{"formula": "tsumoite (BiTe)", "case": "Br replacing Te (BrTe) (site 2 of 3), 1 in every 18 substituted", "xc": "PBE+D3(BJ)", "cell parameter a [Å]": 4.448, "cell length c [Å]": 23.58, "average bond length at the dopant site (3 nearest neighbors) [Å]": 3.130, "relative change in volume per atom [%]": 0.345}
{"formula": "ZnSe", "case": "external pressure of 2 GPa", "xc": "B3PW91", "computed band gap [eV]": 2.69, "lab value": "ZnSe (sphalerite, F-43m) at ambient pressure: band gap = 2.58 eV (at Γ)"}
{"formula": "Rb2NbF6", "sg": "P-3m1", "xc": "DFT (PBE)", "E_form [eV atom⁻¹]": -2.99}
{"formula": "Eu2BS3Br", "sg": "P21/m, no. 11", "xc": "r²SCAN+rVV10", "E_form [eV atom⁻¹]": -1.75}
{"formula": "BiYO2Te", "sg": "I4mm, no. 107", "case": "under uniaxial strain of +2.4% in the [100] direction, other dimensions fixed", "xc": "DFT (LDA)", "computed E_g^dir [eV]": 1.092}
{"formula": "GdRu2B2", "sg": "Fddd, no. 70", "xc": "DFT (r2SCAN)", "mass density [g cm⁻³]": 8.78, "energy relative to the most stable decomposition products [meV/atom]": -52, "cohesive energy [eV atom⁻¹]": 6.39, "density of states at the Fermi energy [per eV per atom]": 0.31}
{"formula": "orthorhombic Ca2Ge", "xc": "r²SCAN+rVV10", "E_form [eV atom⁻¹]": -0.73}
{"formula": "Fe4Co2NiIr", "sg": "P4mm, no. 99", "xc": "DFT (r2SCAN)", "largest local moment [μB]": 3.23, "net magnetization [T]": 2.15, "abs((N_↑ − N_↓)/(N_↑ + N_↓)) at E_F [%]": 66, "energetic preference for ferromagnetism over the lowest-lying alternative ordering [meV per magnetic atom]": 7}
{"formula": "ZnGeTe2", "sg": "P3m1, no. 156", "xc": "r²SCAN+rVV10", "cell volume per atom [Å³/atom]": 28.0}
{"formula": "rock-salt BaS(1 1 0) surface", "case": "13.7 Å thick layer", "xc": "BLYP+D3(BJ)", "computed E_g^dir [eV]": 2.122, "lab value": "bulk BaS (NaCl structure, Fm-3m): smallest direct gap = 3.94 eV (2 K, at X)"}
{"formula": "NbWNO7", "sg": "Imm2, no. 44", "xc": "r²SCAN+D4", "net spin moment [Bohr magnetons per atom]": 0.00}
{"formula": "alpha-LiAlO2", "sg": "R-3m, no. 166", "case": "-4.5% uniaxial strain parallel to [0001]", "xc": "DFT (PBEsol)", "lowest zone-center optical phonon frequency (negative if imaginary) [1/cm]": 303.3, "average lattice thermal conductivity at 300 K [W/mK]": 28.95, "κ_L (⊥ c, 300 K) [W/mK]": 36.98, "lattice thermal conductivity κ_L along c at 300 K [W/mK]": 12.90, "direction-averaged lattice contribution to the thermal conductivity at 300 K with every element isotopically pure [W/mK]": 30.57, "lab value": "unstrained LiAlO2 (P41212): thermal conductivity = 13.5 W/(m K) (300 K, experimental value quoted from Ortiz et al.)"}
{"formula": "LiRuAl2", "sg": "Fm-3m, no. 225", "xc": "linear response in PBEsol", "λ_e-ph": 0.38}
{"formula": "MoRuCo2", "sg": "P4/mmm, no. 123", "xc": "DFT (PBE)", "remark": "without LO-TO splitting", "highest Γ-point phonon frequency [1/cm]": 224}
{"formula": "WMoO6", "sg": "Pm, no. 6", "case": "(001)-plane biaxial strain: +3.6%", "xc": "optB88-vdW", "remark": "doubtful", "harmonic average of the effective mass of holes over crystal directions [m_e]": 2.308}
{"formula": "3C-SiC", "sg": "F-43m", "case": "+3% biaxial strain in the (110) plane, other dimensions held", "xc": "SCAN", "computed E_g^dir [eV]": 4.673, "lab value": "unstrained SiC (3C, F-43m): smallest direct gap = 6.0 eV (298 K)"}
{"formula": "LiCoAlH5", "sg": "P4/nmm, no. 129", "xc": "DFT (r2SCAN)", "E_form [eV atom⁻¹]": -0.23}
{"formula": "Y3GaN4", "sg": "P3m1", "case": "at 8 GPa", "xc": "DFT (PBE)", "computed band gap [eV]": 0.87}
{"formula": "Rb2SiP2", "sg": "Ibam", "xc": "DD-r²SCANH with spin-orbit coupling", "lowest direct band-to-band transition energy minus band gap in DD-r2SCANH [eV]": 0.59}
{"formula": "hexagonal LiBH4", "sg": "P63mc, no. 186", "xc": "DFT (PBE)", "mass density [g cm⁻³]": 0.64, "energy relative to the most stable decomposition products [meV/atom]": 29, "cohesive energy [eV atom⁻¹]": 3.13, "lab value": "LiBH4 (Pnma): density = 0.68 g/cm³"}
{"formula": "Cs2TeO3", "sg": "P321", "xc": "hybrid DFT (HSE06)", "computed minimum direct energy gap [eV]": 4.86}
{"formula": "MgZnP2", "sg": "P4/mmm", "xc": "DFT (r2SCAN)", "E_form [eV atom⁻¹]": -0.06}
{"formula": "orthorhombic MgGeN2", "sg": "Pna21", "xc": "DD-r²SCANH with spin-orbit coupling", "lowest direct band-to-band transition energy minus band gap in DD-r2SCANH [eV]": 0.00}
{"formula": "Gd2NiRuO6", "sg": "P21/c, no. 14", "xc": "r²SCAN+U", "net spin moment [Bohr magnetons per atom]": 0.00}